First-principles data

With DFT-r2SCAN, we obtain for Rh5LaSbP2 (P4/mmm, No. 123) an E above hull of 78 meV atom⁻¹, a cohesion energy of 5.36 eV atom⁻¹, an electronic DOS g(EF) of 0.31 per eV per atom, a γ_bare of 6.57 mJ/(mol K²), a density of 8.42 g/cm^3 and an E_form (SOC) of -0.860 eV atom⁻¹.
Calculations on Au3Ag4Pt (C2/m, No. 12) with DFT-r2SCAN yield an E above hull of 29 meV atom⁻¹, a cohesion energy of 3.48 eV atom⁻¹, an electronic DOS g(EF) of 0.31 per eV per atom, a γ_bare of 5.84 mJ/(mol K²), a density of 14.84 g/cm^3 and an E_form (SOC) of -0.046 eV atom⁻¹.
Calculations on MoCrO3 (R-3, No. 148) with r2SCAN+U yield a lattice vibrational entropy at 50 K of 2.5 J/(mol K), a lattice vibrational entropy at 100 K of 13.5 J/(mol K), a lattice vibrational entropy at 200 K of 45.5 J/(mol K), a lattice vibrational entropy at 298 K of 78.0 J/(mol K), a lattice vibrational entropy at 600 K of 151.0 J/(mol K) and a lattice vibrational entropy at 1000 K of 211.5 J/(mol K).
Calculations on Bi6AsO12 (R-3) with DFT-r2SCAN yield an E above hull of 111 meV atom⁻¹, a cohesion energy of 3.87 eV atom⁻¹, an electronic DOS g(EF) of 0.48 per eV per atom, a γ_bare of 21.5 mJ/(mol K²), a density of 9.04 g/cm^3 and an E_form (SOC) of -1.052 eV atom⁻¹.
Calculations on Al2CuSi2O7F2 (Pnma, No. 62) with DFT-r2SCAN yield a Cv (T = 50 K) of 15 J/(mol K), a Cv (T = 100 K) of 64 J/(mol K), a Cv (T = 200 K) of 162 J/(mol K), a Cv (T = 298 K) of 225 J/(mol K), a Cv (T = 600 K) of 305 J/(mol K) and a Cv (T = 1000 K) of 332 J/(mol K).
With r2SCAN+rVV10, we obtain for amorphous Ta0.59La0.41Ox (remark: a learned potential made the glass) a S_vib at T = 300 K of 2.68 k_B per atom and a zero-point vibrational energy of 64.9 meV atom⁻¹.
With r2SCAN+U, we obtain for MoMgF6 (R-3, No. 148) a lattice vibrational entropy at 50 K of 13.6 J/(mol K), a lattice vibrational entropy at 100 K of 50.4 J/(mol K), a lattice vibrational entropy at 200 K of 127.2 J/(mol K), a lattice vibrational entropy at 298 K of 188.0 J/(mol K), a lattice vibrational entropy at 600 K of 312.8 J/(mol K) and a lattice vibrational entropy at 1000 K of 412.0 J/(mol K).
Calculations on In3Ni3Pd2 (P-62m, No. 189) with PBEsol+DMFT yield an electronic heat capacity coefficient of 10.120 mJ/(mol K²).
With DFT-r2SCAN, we obtain for Zn11PdZr (C2/m, No. 12) an E above hull of 21 meV atom⁻¹, a cohesion energy of 2.23 eV atom⁻¹, an electronic DOS g(EF) of 0.26 per eV per atom, a γ_bare of 7.9 mJ/(mol K²) and a density of 7.96 g/cm^3.
Calculations on YIn(PO4)2 (I-4m2) with r2SCAN, harmonic yield a ratio of upper to lower edge energy of the lowest-energy phonon gap with the r2SCAN meta-GGA (taken as 1 if gapless) of 1.14, a zero-point energy EZP from r2SCAN phonons of 88.9 meV atom⁻¹ and a r²SCAN-calculated S_vib at 298 K of 194 J/(mol K).
With r2SCAN+rVV10, we obtain for Bi2OS2 (P4/nmm) a lattice vibrational entropy at 50 K of 26.5 J/(mol K), a lattice vibrational entropy at 100 K of 68.5 J/(mol K), a lattice vibrational entropy at 200 K of 132.0 J/(mol K), a lattice vibrational entropy at 298 K of 176.0 J/(mol K), a lattice vibrational entropy at 600 K of 259.5 J/(mol K) and a lattice vibrational entropy at 1000 K of 322.5 J/(mol K).
Calculations on IrSn3Ge (C2/m) with DFT-r2SCAN yield an E above hull of 131 meV atom⁻¹, a cohesion energy of 4.21 eV atom⁻¹, an electronic DOS g(EF) of 0.27 per eV per atom, a γ_bare of 3.15 mJ/(mol K²), a density of 9.18 g/cm^3 and an E_form (SOC) of -0.040 eV atom⁻¹.
With r2SCAN+rVV10, we obtain for ZnCa2SbAs (P21/m, No. 11) a lattice vibrational entropy at 50 K of 26.5 J/(mol K), a lattice vibrational entropy at 100 K of 74.0 J/(mol K), a lattice vibrational entropy at 200 K of 145.0 J/(mol K), a lattice vibrational entropy at 298 K of 191.5 J/(mol K), a lattice vibrational entropy at 600 K of 276.5 J/(mol K) and a lattice vibrational entropy at 1000 K of 339.5 J/(mol K).
With DFT-r2SCAN, we obtain for Tl5Th3 (Cmcm, No. 63) an E above hull of 0.0 meV atom⁻¹, a cohesion energy of 3.78 eV atom⁻¹, an electronic DOS g(EF) of 0.53 per eV per atom, a γ_bare of 9.92 mJ/(mol K²), a density of 12.52 g/cm^3 and an E_form (SOC) of -0.321 eV atom⁻¹.
Calculations on Ni2Ta3 (I4/mmm, No. 139) with r2SCAN, harmonic, at constant volume yield a harmonic phonon specific heat Cph at 298 K using the r2SCAN functional of 119.0 J/(mol K).
With DFT-r2SCAN, we obtain for CeMo2Si2C (P4/mmm) an E above hull of 0.0 meV atom⁻¹, a cohesion energy of 5.90 eV atom⁻¹, an electronic DOS g(EF) of 0.48 per eV per atom, a γ_bare of 6.72 mJ/(mol K²) and a density of 6.97 g/cm^3. When it is measured, the Sommerfeld coefficient is 23.4 mJ/(mol K²) (below 12 K, by heat capacity, on a polycrystal).